ScBa2TaO6 [Amm2] by DFT-r2SCAN → volume 14 Å³ per atom
Zr4Ag5 [I4/mmm] by DFT-r2SCAN → states at the Fermi level per eV per atom of its element (Zr 4d) 0.97, states at the Fermi level per eV per atom of its element (Ag 4d) 0.060
Sc2Pd3Au2 [C2/m] by DFT-r2SCAN → shear modulus 53.1 GPa, Young's modulus 142 GPa, Poisson ratio 0.33, density 11.3 g/cm³, hydrostatic bulk modulus 143 GPa, universal anisotropy index 0.74
Ag3Hg2In3Te8 [P-4, tetragonal] by r2SCAN+rVV10 → electron density of states mass 0.039 m_e, effective density of conduction states at 300 K 2e+17 per cm³, distance to the next conduction band 1.45 eV, hole mass 0.47 m_e, hole density of states mass 0.68 m_e, effective density of valence states at 300 K 1.4e+19 per cm³
LaRuGa4 [Pmma, orthorhombic] by DFT-r2SCAN → wavelength (dip in reflectance) 670 nm, reflectance (dip in reflectance) 52 %
NaCrTe2(0001) surface [P63/mmc, hexagonal] by DFT-r2SCAN → surface energy 0.4 J/m²
KPd2O3 [R-3m, rhombohedral] by DFT-r2SCAN → volume 17 Å³ per atom [lab value: volume 16.66 Å³/atom (293 K, diffraction)]
calcium ferrite-type SrSc2O4, Sr-on-Sc antisite defect, crystallographic site 4c, frac. coords. [0.07, 0.25, 0.39] by r2SCAN with HSE06 band edges (remark: further charges may be stable) → zero phonon line (electron capture at charge 0) 4.13 eV, relaxation energy (electron capture at charge 0) 0.88 eV, mean phonon energy (electron capture at charge 0) 60 meV, lower bound on the Huang Rhys factor (electron capture at charge 0) 14.8, classical barrier to nonradiative capture (electron capture at charge 0) 2.99 eV, emission peak if radiative (electron capture at charge 0) 3.25 eV
YAgGa [P-62m] by DFT-r2SCAN → states at the Fermi level 0.57 per eV per atom
MgIr2Zn [C2/m] by DFT-r2SCAN → colour CIELAB (L*) 80, colour CIELAB (a*) 0.00, colour CIELAB (b*) -3, colour CIELAB (C*) 3
Mg4VO5 [I4/m, tetragonal] by DFT-r2SCAN → largest atomic moment 2.17 μB, magnetisation 0.00 T, lead of parallel spins over the best other order -52 meV per magnetic atom
CoSc7I12(11-20) surface [R-3, rhombohedral], outermost layer I, subsurface I, I and Sc by r2SCAN+rVV10 → calculated gap at face 0.32 eV
Mg(BF4)2 [P-3m1, trigonal] by DFT-r2SCAN → shear modulus 23 GPa, Young's modulus 55 GPa
Mg4Co [I4/m, tetragonal], substitutional Cd impurity at the Mg site, substituted fraction x = 1/20 by DFT-r2SCAN → substitution energy -0.1 eV
C26H22N4O10Zn2 [P-1, triclinic] by r2SCAN+rVV10 → volume 10 Å³ per atom
(Sc0.65In0.35)2Ge2O7 [C2/m, monoclinic], randomly substituted solid solution by DFT-r2SCAN (remark: The cell didn't keep the structure that is given, since the atoms of one kind of site moved 0.09 Å together, so its values are those of a distorted form) → volume 13 Å³ per atom